Computed values

DFT (r2SCAN) gives La2Pd3Al2 (space group Cmcm) a perceptual lightness L* of 75, an a* of 1, a CIE b* of 1 and a chroma C* of 2.
r2SCAN+rVV10 gives rock-salt PbPo a V/N of 36.2 Å3/atom. In the lab, it shows a volume of 35.77 Å³/atom (diffraction).